Calculated properties

Calculations on tetragonal MgRh5Zn2B2 (P4/mbm) with a learned potential, quasi-harmonic to first order, on a structure that the potential relaxed and DFT didn't yield an αL (directional avg., 300 K, ML potential) of 11.2 ppm/°C, a mean αL (ML potential, 300–1000 K) of 12.1 ppm/°C, a mean Grüneisen constant at 300 K using a machine-learned force field of 2.10, a (∂P/∂T)_V at 300 K from a machine-learned interatomic potential of 6.10 MPa/K, a linear thermal expansion coefficient along the a axis at 300 K from a machine-learning potential of 12.9 ppm/°C and a b-axis CTE at 300 K (ML potential) of 12.9 ppm/°C.
Calculations on NdOsRhB2 (Fdd2) with PET-OMat, quasi-harmonic to first order (on a structure that the potential relaxed and DFT didn't) yield an αL (directional avg., 300 K, ML potential) of 5.2 ppm/°C, a linear thermal expansion coefficient along the a axis at 300 K from a machine-learning potential of -32.7 ppm/°C, a b-axis CTE at 300 K (ML potential) of 20.8 ppm/°C and a coefficient of linear thermal expansion parallel to c at 300 K (machine learning force field) of 27.4 ppm/°C.
Experimentally, LaNbO4 (C2/c) has a linear thermal expansion coefficient of 16 10⁻⁶/K (polycrystal, 100% dense, 323 to 773 K, dilatometry). Experimentally, LaNbO4 (monoclinic fergusonite-type, C2/c) has a linear thermal expansion coefficient of 17.3 10⁻⁶/K (average below the monoclinic-tetragonal transition). With a learned potential, quasi-harmonic to first order, on a structure that the potential relaxed and DFT didn't, we obtain for LaNbO4 (I41/amd) an αL (directional avg., 300 K, ML potential) of 1.7 ppm/°C, a mean αL (ML potential, 300–1000 K) of 2.5 ppm/°C, a mean Grüneisen constant at 300 K using a machine-learned force field of 0.31, a (∂P/∂T)_V at 300 K from a machine-learned interatomic potential of 0.61 MPa/K, a linear thermal expansion coefficient along the a axis at 300 K from a machine-learning potential of -1.6 ppm/°C and a b-axis CTE at 300 K (ML potential) of -1.6 ppm/°C.
With PET-OMat, quasi-harmonic to first order (on a structure that the potential relaxed and DFT didn't), we obtain for monoclinic Yb2NiAg2Zn4 (Cm) an αL (directional avg., 300 K, ML potential) of 18.7 ppm/°C and a mean Grüneisen constant at 300 K using a machine-learned force field of 2.09.
In the lab, Cr2AlC (P63/mmc) shows a linear thermal expansion coefficient of 13 10⁻⁶/K (211 MAX phase, polycrystal, dilatometry) and a linear thermal expansion coefficient of 12.8 10⁻⁶/K (powder, in the basal plane, 298 to 1073 K, high-temperature X-ray diffraction). Calculations on Cr2AlC MAX phase (P6_3/mmc) with a learned potential, quasi-harmonic to first order, on a structure that the potential relaxed and DFT didn't yield an αL (directional avg., 300 K, ML potential) of 8.0 ppm/°C, a mean αL (ML potential, 300–1000 K) of 9.4 ppm/°C, a mean Grüneisen constant at 300 K using a machine-learned force field of 1.45, a (∂P/∂T)_V at 300 K from a machine-learned interatomic potential of 4.11 MPa/K, a linear thermal expansion coefficient along the a axis at 300 K from a machine-learning potential of 8.6 ppm/°C and a b-axis CTE at 300 K (ML potential) of 8.6 ppm/°C.
Calculations on cubic LaNiSi (P2_13) with a learned potential, quasi-harmonic to first order, on a structure that the potential relaxed and DFT didn't yield an αL (directional avg., 300 K, ML potential) of 9.0 ppm/°C, a mean αL (ML potential, 300–1000 K) of 9.6 ppm/°C, a mean Grüneisen constant at 300 K using a machine-learned force field of 1.36, a (∂P/∂T)_V at 300 K from a machine-learned interatomic potential of 2.60 MPa/K, a linear thermal expansion coefficient along the a axis at 300 K from a machine-learning potential of 9.0 ppm/°C and a b-axis CTE at 300 K (ML potential) of 9.0 ppm/°C.